DFT results

Co2GaSe4 [Fd-3m]; HSE06 hybrid DFT; calculated bandgap energy 0.00 eV
C10H14Cd2Cl4CuN4O8 [P-1]; HSE06 hybrid DFT; calculated bandgap energy 3.85 eV
BaH2TeO2F4 [Pmn21], (100) surface, 4.1 Å film; HSE06 hybrid DFT; calculated bandgap energy 6.52 eV; vs measured: bulk BaH2TeO2F4 (Pmn21): optical gap 5.9 eV
Na2TbMoO4(PO4) [Ibca]; r2SCAN meta-GGA (remark: 4f levels left out); calculated bandgap energy 4.65 eV
3R-MoSe2 [R3m]; DD-RSH-CAM; calculated bandgap energy 1.46 eV; vs measured: MoSe2 (3-layer polytype, R3m): optical gap 1.51 eV (nanostructure, 2 layers, photoluminescence)
HfZrO4 [I41/a]; HSE06 hybrid DFT; calculated bandgap energy 5.98 eV
Ti5MoCo4 [P4/mmm]; SOGGA; calculated bandgap energy 0.00 eV
Ta2HfSi2C5 [P3m1]; HSE06 hybrid DFT; calculated bandgap energy 0.00 eV
CsCl-type CsAu; revPBE+D3; calculated bandgap energy 1.09 eV; vs measured: band gap 2.5 eV
diamond-cubic Ge; HSEsol; calculated bandgap energy 0.78 eV
ThZr2O6 [P-31m]; HSE06 hybrid DFT; calculated bandgap energy 5.74 eV
SnTiO3 [I4/m]; HSE06 hybrid DFT; calculated bandgap energy 2.24 eV; vs measured: SnTiO3 (R-3): band gap 1.82 eV (powder, diffuse reflectance)
6R-TaS2, biaxial ε_∥ = -1.5%, (0001) plane; r2SCAN+D3(BJ); calculated bandgap energy 0.00 eV
Ag2TeI8 [C2/m]; r2SCAN+rVV10; calculated bandgap energy 0.75 eV
InAl3As2Sb2 (11-20) surface [P3m1], 10.6 Å thick layer; HSE03; calculated bandgap energy 1.28 eV
MgTiO3 (010) surface [P-1], 9.7 Å thick layer; sX-LDA; calculated bandgap energy 4.86 eV; vs measured: bulk MgTiO3 (geikielite, R-3): band gap 3.7 eV
Tl3Ca2OsO6 [C2/m]; HSE06 hybrid DFT; calculated bandgap energy 1.05 eV
BaSrPtO3 (100) surface [C2/m], 12.9 Å thick layer; GGA-PBEsol; calculated bandgap energy 0.57 eV
Cu2SiSe2Te [Imm2]; HSE06 hybrid DFT; calculated bandgap energy 0.99 eV
CuZn3 [I4/mmm]; HSE03+SOC; calculated bandgap energy 0.00 eV
Ba3Hf2O7 [I4/mmm]; HSE06 hybrid DFT; calculated bandgap energy 5.19 eV
Hf4TiN4 [I4/m]; r2SCAN meta-GGA; calculated bandgap energy 0.00 eV
SrAg2NiF6 [P2_1/c]; HSE06 hybrid DFT; calculated bandgap energy 3.99 eV
MgNiIr5CdB2 [Cmmm]; HSE06 hybrid DFT; calculated bandgap energy 0.00 eV
C4H24B2MgN4 [P2_12_12]; r2SCAN+rVV10; calculated bandgap energy 6.56 eV
pyrochlore FeF3; HSE06 hybrid DFT; calculated bandgap energy 4.87 eV
Y4GeAs2Se [P2/m]; HSE06 hybrid DFT; calculated bandgap energy 0.00 eV
SbRh3 [Pm-3m], biaxial ε_∥ = -1.2%, (001) plane; HSE06 hybrid DFT; calculated bandgap energy 0.00 eV
Ca3In2Sn3 [Cmcm]; HSE06 hybrid DFT; calculated bandgap energy 0.00 eV
CsMnCoCl6 [P312]; HSE06 hybrid DFT; calculated bandgap energy 2.80 eV
CoNiZnGa [I-4m2]; HSE12s; calculated bandgap energy 0.00 eV
Cr3Ge [Pm-3n], +0.5% axial strain in the [111] direction; GGA-PBEsol; calculated bandgap energy 0.00 eV; vs measured: unstrained Cr3Ge (A15, Pm-3n): band gap 0 eV (a metal, no gap)